Simulation summary

Crystal	Symmetry	Case	observed	Method	Remark	Result
DyZrSb	I4/mmm	-	-	r2SCAN+rVV10	-	bulk modulus 84 GPa
tetragonal Ir1 Si3 Tc1	P4̄c2, #116	-	-	r²SCAN	-	computed band gap 0.9 eV
triclinic Al5 Cu4	P1̄, #2	-	-	MACE-MPA-0 (machine-learned potential)	-	shear modulus (Hill average) 34.87 GPa; Young's modulus (Hill average) 93.96 GPa; Poisson's ratio (Hill average) 0.347; longitudinal speed of sound in a polycrystal 5.368 km/s; transverse speed of sound in a polycrystal 2.595 km/s; elastic Debye temperature 361.5 K
K3Cr2P3S12	P21/c	-	-	B3LYP	it relaxed far from the starting structure	formation energy -0.9 eV per atom
orthorhombic In7 La3	Cmmm, #65	-	-	r²SCAN	-	elastic constant (C11) 84.2 GPa; elastic constant (C12) 32.0 GPa; elastic constant (C13) 37.6 GPa; elastic constant (C22) 70.0 GPa; elastic constant (C23) 33.0 GPa; elastic constant (C33) 73.4 GPa
orthorhombic Cd1 Cs1 Se3 Tb1	Cmcm, #63	on the r2SCAN+rVV10 structure	band gap = 2.67 eV (single crystal, (010) face)	PBE0	4f levels left out	computed band gap 3.8 eV
rhombohedral B6 Hf1 O18 Sr7	R3̄, #148	-	-	HSE06	-	computed least direct gap 6.16 eV
monoclinic Cl2 La3 S5 Sb1	Cc, #9	-	-	r2SCAN+rVV10	-	energy above hull 0.0 meV/atom; cohesive energy 5.18 eV/atom; density 4.59 g/cm³; formation energy with spin-orbit coupling -2.137 eV/atom
trigonal Ba3 In1 O9 Ti2	P3̄m1, #164	-	-	r²SCAN	-	formation energy -3.0 eV per atom
YMnNi4	Cmmm	-	-	r²SCAN	-	nearest neighbours (Ni–Ni) 2.43 Å; nearest neighbours (Mn–Ni) 2.45 Å; nearest neighbours (Y–Ni) 2.77 Å
monoclinic Cu2 Ga2 Pt2 Zn1	C2/m, #12	-	-	r²SCAN	-	absorption of a small sphere in water (400 to 700 nm) 20 μm²/μm³; absorption of a small sphere in water (700 to 1350 nm) 4.7 μm²/μm³
orthorhombic In2 Sn5	Immm, #71	-	-	r²SCAN	-	plasma frequency 7.43 eV; rms Fermi velocity 10.7 ×10⁵ m/s; resistivity times mean free path 10.3 ×10⁻¹⁶ Ω m²; lowest plasma frequency 6.42 eV; highest plasma frequency 7.98 eV; resistivity times mean free path along best axis 8.81 ×10⁻¹⁶ Ω m²
rhombohedral B2 Ca1 O6 Sn1	R3̄, #148	Sn-site Al	-	r2SCAN with HSE06 band edges	further charges may be stable	zero phonon line (electron capture at charge 0) 4.09 eV; relaxation energy (electron capture at charge 0) 1.38 eV; mean phonon energy (electron capture at charge 0) 91 meV; lower bound on the Huang Rhys factor (electron capture at charge 0) 15.2; classical barrier to nonradiative capture (electron capture at charge 0) 1.33 eV; emission peak if radiative (electron capture at charge 0) 2.71 eV
Pt8Al	I4/mmm	-	-	r²SCAN	-	field gradient Vzz (Al) 0.01 ×10²¹ V/m²
tetragonal Al1 Ti1 Zr2	I4/mmm, #139	-	-	r2SCAN+SOC	-	formation energy -0.3 eV per atom
tetragonal Ca4 La2 O2 Sb3	I4/mmm, #139	-	-	r2SCAN+rVV10	-	volume 26 Å³ per atom
NaCoO2	P4/nmm	-	-	HSE06	not the ground state; doubtful: two programs disagree under PBEsol	lowest optical phonon at the zone centre (negative if imaginary) 93.95 cm⁻¹
tetragonal Co1 Ge2 Ir1 Mn2 Ti2	P4̄m2, #115	-	-	r²SCAN	-	reflectance (450 nm) 58 %; reflectance (550 nm) 56 %; reflectance (633 nm) 56 %; reflectance (650 nm) 55 %
monoclinic MnHC₂O₃	P2₁/c, #14	-	-	r²SCAN	-	formation energy -1.1 eV per atom
monoclinic Bi1 In1 S3 Sb2 Te3	Pm, #6	-	-	rev-vdW-DF2	doubtful: the gap is so narrow that the bands may be inverted	hole mass (harmonic mean over directions) 0.334 m_e
rhombohedral Cr2 V2 W1	R3̄m, #166	-	-	r²SCAN	-	density of states within about 0.2 eV of the Fermi level 0.558 states/eV per atom
PbLaAuSeTe2	Cmcm	-	-	MACE-MPA-0 (machine-learned potential)	-	formation energy -0.9 eV per atom
SrN2Br2	C2/m	-	-	r2SCAN+SOC	-	valence spin splitting 0.00 meV; valence spin splitting coefficient α 0.00 eV Å; conduction spin splitting 0.00 meV; conduction spin splitting coefficient α 0.00 eV Å
trigonal Lu1 O6 Sb1 Zr1	P312, #149	on the lattice of LaZrSbO6	-	M06-SX	-	computed smallest direct gap 4.994 eV
alpha-elemental tin	-	+1.2% biaxial strain in the (001) plane	unstrained Sn (Fd-3m): volume = 34.19 Å³/atom (diffraction)	TM	-	volume 35 Å³ per atom
Y5Au2	C2/c	-	-	r²SCAN	-	volume 28 Å³ per atom
monoclinic F1 I1 S1 Tl4	P2₁/m, #11	-	-	r2SCAN+rVV10	-	energy above hull 42 meV/atom; cohesive energy 3.01 eV/atom; density 7.97 g/cm³; formation energy with spin-orbit coupling -0.807 eV/atom
trigonal indium antimony telluride	P3̄m1, #164	Te-site Se, 1 in 8	-	LDA	-	density of states within about 0.4 eV of the Fermi level 0.371 states/eV per atom
monoclinic Cl1 P1 Se1	P2₁/m, #11	-	-	HSEsol	-	computed band gap 1.0 eV
Pnma CuSbS₂(100)/I4/mmm Na₂HgO₂(001) heterojunction	-	-	-	r2SCAN+rVV10 with HSE06 band edges	-	valence offset (film less substrate) 0.69 eV; conduction offset (film less substrate) -0.46 eV
hexagonal Cu1 Ir1 Li4	P6/mmm, #191	-	-	r²SCAN	-	volume 13 Å³ per atom
cubic Cl6 Fr2 In1 Na1	Fm3̄m, #225	-	-	r2SCAN+rVV10	-	nearest neighbours (In–Cl) 2.52 Å; nearest neighbours (Na–Cl) 2.74 Å; nearest neighbours (Fr–Cl) 3.73 Å